chromium(II) fluoride (P2₁/c) was studied in BLYP, where its volume equals 14.5 Å³ per atom. When CrF2 (P21/c) is measured, the volume is 12.96 Å³/atom (diffraction).
ZrTiN2 (Pmmn) was studied in DFT-LDA, where its volume equals 10.4 Å³ per atom.
Within r2SCAN + SOC, YAg₂BiSe₄ (P2/m) is found to have a valence spin splitting of 0.00 meV, a valence spin splitting coefficient α of 0.00 eV Å, a conduction spin splitting of 0.00 meV and a conduction spin splitting coefficient α of 0.00 eV Å.
SrBiO₂Br (Cmcm) was studied in r2SCAN shifted to the HSE06 gap, where its onset of direct absorption at 1 per μm equals 4.78 eV, its theoretical onset above band gap equals 0.52 eV, its onset of direct absorption at 10 per μm equals 5.09 eV, its direct absorption at 589 nm equals 0.00 per μm and its efficiency of an ideal solar cell 0.5 μm thick by direct absorption equals 0.0 %.